Crystal & Symmetry & Case & experiment & Functional & Remark & Average volume per atom [Å3/atom] \\
\hline
Li2MgZnH6 & R3 & - & - & vdW-DF2 & - & 10 \\
AgNpO2(SeO3) & P-1 & - & volume = 14.67 Å³/atom (193 K, diffraction) & r2SCAN+U & - & 15 \\
CaLaN & P3m1 & - & - & r2SCAN+rVV10 & - & 28 \\
palmierite-type Sr3V2O8 & - & under uniaxial strain of +1.5% in the [1-100] direction & unstrained Sr3V2O8 (R-3m): volume = 14.10 Å³/atom (diffraction) & MACE-MPA-0 (machine-learned potential) & - & 15 \\
Fe2UI8 & C2/m & - & - & r2SCAN+U+rVV10 & - & 40 \\
NbPt8 & I4/mmm & - & - & r2SCAN & - & 15 \\
InAlPAs & P-4m2 & - & - & PET-OMAD-S (machine-learned potential) & - & 24 \\
CsAgCo2Cl6 & C2/c & - & - & r2SCAN+U+rVV10 & - & 27 \\
BaSr2MnSe4 & Cmcm & - & - & r2SCAN+rVV10 & - & 30 \\
Cr3GaN & P-4m2 & - & - & r2SCAN & - & 13 \\
SrFe2SiO5 & Cc & - & - & r2SCAN+U & - & 13 \\
ScSbTe3 & R3m & - & - & HSE06+D3 & - & 29 \\
EuGa2 & P6/mmm & - & volume = 24.63 Å³/atom (diffraction) & r2SCAN & - & 24 \\
C14H18Cl3NO2S & P2_1 & - & - & r2SCAN+rVV10 & - & 10 \\
ScCoGa2 & Pnma & - & - & r2SCAN & - & 15 \\
Ba2CdAl2O6 & C2/m & - & - & PBEsol & - & 15 \\
chalcopyrite CdSnP2 & I-42d & - & - & r2SCAN+rVV10 & - & 25 \\
Sc2ZrAl & P4/mmm & - & - & r2SCAN & - & 22 \\
beta-SnSe & - & - & SnSe (Fm-3m): volume = 27.27 Å³/atom (diffraction) & r2SCAN+rVV10 & - & 26 \\
Pd6AuIn & P-6m2 & - & - & r2SCAN & - & 16 \\
Sc4CuAuAg6 & I4mm & - & - & SevenNet-0 (machine-learned potential) & - & 19 \\
SiAsS & P-1 & - & - & LDA & doubtful: it relaxed to a cell whose proportions differ from the given one's by over 8% & 21 \\
SnGe & P-6m2 & - & - & LDA & - & 27 \\
Sc3AlN & Pm-3m & - & - & OFR2 & - & 17 \\